First-principles data

Calculations on Fe2Pd(P2O7)2 [#14] with HSE06 yield an electronic permittivity of 3.07, a refractive index of 1.75, a birefringence of 0.035, a reflectance below the gap of 0.075 and an electronic polarisability of 26.9 Å³ per formula unit. Calculations on Ba2Ce(CO3)3F [P21/m] with r2SCAN+U and HSE06 yield an electronic permittivity of 2.86, an ionic permittivity of 7.03, a refractive index of 1.69, a birefringence of 0.146, a reflectance below the gap of 0.066 and an electronic polarisability of 19.7 Å³ per formula unit. In experiments on Ba2Ce(CO3)3F (phase not stated), the refractive index is 1.728 (at 589 nm, greatest principal value). With HSE06, we obtain for BaYbSi4N7 [P63mc] an electronic permittivity of 4.73, a refractive index of 2.18, a birefringence of 0.001, a reflectance below the gap of 0.137 and an electronic polarisability of 20.4 Å³ per formula unit. With r2SCAN and r2SCAN+rVV10, we obtain for 3R-MoTe2 [#160] an electronic permittivity of 15.5, an ionic permittivity of 1.10, a refractive index of 3.94, a birefringence of 1.419, a reflectance below the gap of 0.354 and an electronic polarisability of 15.3 Å³ per formula unit. In the lab, MoTe2 (2H, P63/mmc) shows an electronic permittivity of 20.3 (in the basal plane, infrared reflectivity) and a refractive index of 4.84 (at 1550 nm, in the basal plane, spectroscopic ellipsometry). In the lab, MoTe2 (P63/mmc) shows a size of the birefringence of 1.54 (roughly, negative, for light of 1,550 nm, by spectroscopic ellipsometry, on exfoliated multilayer flakes). Calculations on Zr3SnO8 [#215] with r2SCAN yield an electronic permittivity of 5.00, a lowest optical vibration at Γ of 116 cm⁻¹ and a highest vibration at Γ, with the longitudinal shift of 728 cm⁻¹. With r2SCAN, we obtain for Al(SO4)(OH) [#15] an electronic permittivity of 2.59, an ionic permittivity of 4.14, a refractive index of 1.61, a birefringence of 0.031, a reflectance below the gap of 0.054 and an electronic polarisability of 6.34 Å³ per formula unit. Calculations on half-Heusler ZrRhSb with r2SCAN yield an electronic permittivity of 15.1, an ionic permittivity of 6.59, a refractive index of 3.88, a birefringence of 0.000, a reflectance below the gap of 0.349 and an electronic polarisability of 12.3 Å³ per formula unit. With HSE06, we obtain for As2SeS2 [#14] an electronic permittivity of 7.75, a refractive index of 2.78, a birefringence of 0.561, a reflectance below the gap of 0.222 and an electronic polarisability of 19.9 Å³ per formula unit. Experiment gives As2SeS2 (amorphous) a refractive index of 2.55 (at 1550 nm). With HSE06, we obtain for MgNi4O8 [#166] an electronic permittivity of 6.67, a refractive index of 2.58, a birefringence of 0.868, a reflectance below the gap of 0.195 and an electronic polarisability of 20.9 Å³ per formula unit. With r2SCAN, we obtain for BaMg3GeN4 [#8] an electronic permittivity of 5.58, an ionic permittivity of 10.4, a refractive index of 2.36, a birefringence of 0.052, a reflectance below the gap of 0.164 and an electronic polarisability of 17.7 Å³ per formula unit. With r2SCAN, we obtain for TmNbO4 [C2/c] an electronic permittivity of 4.52, an ionic permittivity of 15.0, a refractive index of 2.13, a birefringence of 0.116, a reflectance below the gap of 0.130 and an electronic polarisability of 9.17 Å³ per formula unit. With r2SCAN, we obtain for CaAl4S7 [#31] an electronic permittivity of 4.13, an ionic permittivity of 3.32, a refractive index of 2.03, a birefringence of 0.038, a reflectance below the gap of 0.116 and an electronic polarisability of 35.0 Å³ per formula unit. With r2SCAN with independent particles and G0W0's gap, we obtain for β-PbF2 (r2SCAN-optimized structure) an electronic permittivity of 2.99. In the lab, it shows an electronic permittivity of 2.9 (fluorite, approximate value). With r2SCAN, we obtain for La2AlN3 [#15] an electronic permittivity of 7.31, an ionic permittivity of 27.8, a refractive index of 2.70, a birefringence of 0.109, a reflectance below the gap of 0.212 and an electronic polarisability of 14.9 Å³ per formula unit. With r2SCAN and r2SCAN+rVV10, we obtain for HfS2 [#166] an electronic permittivity of 7.36, an ionic permittivity of 18.1, a refractive index of 2.71, a birefringence of 0.806, a reflectance below the gap of 0.213 and an electronic polarisability of 11.0 Å³ per formula unit. Experimentally, HfS2 (CdI2 type, P-3m1) has an electronic permittivity of 6.2 (in the basal plane, 298 K, infrared reflectance). Experimentally, HfS2 (P-3m1) has a refractive index of 2.49. With HSE06, we obtain for orthorhombic ZnGeN2 [#33] an electronic permittivity of 5.16, a refractive index of 2.27, a birefringence of 0.031, a reflectance below the gap of 0.151 and an electronic polarisability of 6.30 Å³ per formula unit. As measured, ZnGeN2 (Pna21) has a refractive index of 2.46 (film, at 632.8 nm, along c, ellipsometry). With HSE06, we obtain for cubic double perovskite Sr2ZnWO6 an electronic permittivity of 4.12, a refractive index of 2.03, a birefringence of 0.000, a reflectance below the gap of 0.116 and an electronic polarisability of 15.3 Å³ per formula unit. Calculations on Rb2Sn4TeI8 [#87] with HSEsol yield an electronic permittivity of 5.51, a lowest optical vibration at Γ of 18 cm⁻¹ and a highest vibration at Γ, with the longitudinal shift of 154 cm⁻¹. With r2SCAN+U and HSE06, we obtain for Dy2Co(SO4)2(TeO3)2 [P-1] an electronic permittivity of 3.19, an ionic permittivity of 5.30, a refractive index of 1.78, a birefringence of 0.101, a reflectance below the gap of 0.079 and an electronic polarisability of 28.7 Å³ per formula unit. With HSE06, we obtain for ScGaAl2O6 [C2/c] an electronic permittivity of 3.31, a refractive index of 1.82, a birefringence of 0.060, a reflectance below the gap of 0.085 and an electronic polarisability of 11.0 Å³ per formula unit. Calculations on t-ZrO2 with r2SCAN0 yield an electronic permittivity of 4.52. Measurements on ZrO2 (P42/nmc) find an electronic permittivity of 4.9 (tetragonal, orientation average). Calculations on Ag2ScInO4 [#164] with r2SCAN yield an electronic permittivity of 5.23, an ionic permittivity of 5.27, a refractive index of 2.29, a birefringence of 0.081, a reflectance below the gap of 0.153 and an electronic polarisability of 15.9 Å³ per formula unit. Calculations on Hg2SnSiP4 [I-4] with r2SCAN yield an electronic permittivity of 13.2, an ionic permittivity of 4.89, a refractive index of 3.63, a birefringence of 0.035, a reflectance below the gap of 0.323 and an electronic polarisability of 35.6 Å³ per formula unit. With HSEsol, we obtain for olivine-type Ca2SiSe4 an electronic permittivity of 4.64, a lowest optical vibration at Γ of 29 cm⁻¹ and a highest vibration at Γ, with the longitudinal shift of 474 cm⁻¹. With HSE06, we obtain for Ca2(CN2)F2 [#164] an electronic permittivity of 2.56, a refractive index of 1.60, a birefringence of 0.193, a reflectance below the gap of 0.053 and an electronic polarisability of 8.06 Å³ per formula unit. Calculations on HfSnO4 [#88] with HSE06 yield an electronic permittivity of 4.36, a refractive index of 2.09, a birefringence of 0.078, a reflectance below the gap of 0.124 and an electronic polarisability of 8.56 Å³ per formula unit. With HSE06, we obtain for hematite (Fe2O3) an electronic permittivity of 6.10, a refractive index of 2.47, a birefringence of 0.112, a reflectance below the gap of 0.179 and an electronic polarisability of 7.62 Å³ per formula unit. Experimentally, it has an electronic permittivity of 6.7 (single crystal, along c, infrared reflectivity), a refractive index of 3.22 (hematite, at 589 nm) and a size of the birefringence of 0.28 (hematite, at 589 nm, uniaxial negative). Calculations on Bi2GeSe4 [R-3m] with r2SCAN and r2SCAN+rVV10 yield an electronic permittivity of 19.0, a refractive index of 4.36, a birefringence of 0.925, a reflectance below the gap of 0.393, an electronic polarisability of 38.7 Å³ per formula unit and a highest polar longitudinal frequency of 186 cm-1. With HSE06, we obtain for SrCuInS3 [#11] an electronic permittivity of 5.93, a refractive index of 2.44, a birefringence of 0.267, a reflectance below the gap of 0.175 and an electronic polarisability of 19.4 Å³ per formula unit. Calculations on Rb2PbCl6 [#225] with r2SCAN and r2SCAN+rVV10 yield an electronic permittivity of 3.17, an ionic permittivity of 3.46, a refractive index of 1.78, a birefringence of 0.000, a reflectance below the gap of 0.079 and an electronic polarisability of 26.1 Å³ per formula unit. With HSE06, we obtain for Sb2Te2O7 [#12] an electronic permittivity of 4.55, a refractive index of 2.13, a birefringence of 0.363, a reflectance below the gap of 0.131 and an electronic polarisability of 22.6 Å³ per formula unit. With HSE06, we obtain for SrHf(PO4)2 [#15] an electronic permittivity of 2.73, a refractive index of 1.65, a birefringence of 0.027, a reflectance below the gap of 0.061 and an electronic polarisability of 14.6 Å³ per formula unit.